First-principles data

We ran r²SCAN+rVV10 on Sn<sub>4</sub>BaTe<sub>5</sub> in R-3m and found that its net spin moment is 0.00 μB per atom.
We ran r²SCAN+rVV10 on SrGeTeO<sub>6</sub> in P312 and found that its net spin moment is 0.00 μB per atom.
When YTeBr in Pmmn is calculated with r²SCAN+D4, the mass per unit volume is 4.66 g/cm3 and the energy above the convex hull of competing phases is 17 meV atom⁻¹.
We ran r²SCAN on CrV2Se3 in P63/mcm and found that its net spin moment is 0.67 μB per atom.
When OsTiFeO<sub>6</sub> in P312 is calculated with r²SCAN+U, the largest local moment is 3.96 μ_B, the net magnetization is 0.25 T and the energy change from FM to the most stable non-FM ordering is 64 meV per magnetic atom.
When LiBaPb2MgF9 in Cm is calculated with HSE06, the computed smallest direct band-gap energy E<sub>g</sub>,dir is 6.29 eV, the mass per unit volume is 6.25 g/cm3 and the energy above the convex hull of competing phases is 23 meV atom⁻¹.
When AuScGe in P6<sub>3</sub>mc (+0.5% biaxial strain in the (0001) plane) is calculated with PBE, the V/N is 19.1 Å^3/atom. Experiment gives unstrained AuScGe (P63mc) a volume of 18.34 Å³/atom (diffraction).
When Ti<sub>5</sub>MgAs<sub>2</sub>O<sub>16</sub> in Cmmm is calculated with G0W0 from r²SCAN, the offset of the lowest direct bandgap above the fundamental bandgap in one-shot GW before excitonic corrections is 0.00 eV.
When ZnAs2O4 in P42/mbc is calculated with DD-r²SCANH with spin-orbit coupling, the computed electronic band gap is 5.24 eV.
We ran linear response in r²SCAN on ZrBeSi in P63/mmc and found that its e-ph coupling parameter λ from the r²SCAN meta-GGA is 0.10.
When LiO<sub>3</sub>Br in R3m is calculated with PBE, the direction-averaged hole mass m<sub>h</sub> (harmonic mean) is 2.164 mₑ, the elastic stiffness constant C<sub>11</sub> is 48.16 GPa, the elastic stiffness constant C<sub>12</sub> is 26.19 GPa, the elastic stiffness constant C<sub>13</sub> is -4.24 GPa and the elastic stiffness constant C<sub>33</sub> is 20.02 GPa.
We ran r²SCAN with spin-orbit coupling on CsAsSe<sub>2</sub> in Cm and found that its VBM spin splitting (r2SCAN) is 5 meV, its CBM spin splitting (r2SCAN) is 9 meV and its valley splitting at the valence band maximum (r2SCAN) is 5 meV.
We ran r²SCAN on U<sub>5</sub>N<sub>4</sub>F in I4/m (no spin) and found that its heat of formation is -1.35 eV atom⁻¹.
We ran r²SCAN+rVV10 on TlPaS3 in Pnma and found that its V/N is 27.1 Å^3/atom.
We ran r²SCAN+U on MnSr<sub>2</sub>O<sub>3</sub>F in P4/nmm and found that its mass per unit volume is 5.11 g/cm3 and its energy above the convex hull of competing phases is 26 meV atom⁻¹.
When HgAgOBr in P2<sub>1</sub>/c is calculated with r²SCAN+rVV10, the mass per unit volume is 8.03 g/cm3 and the atomisation energy per atom is 2.48 eV atom⁻¹.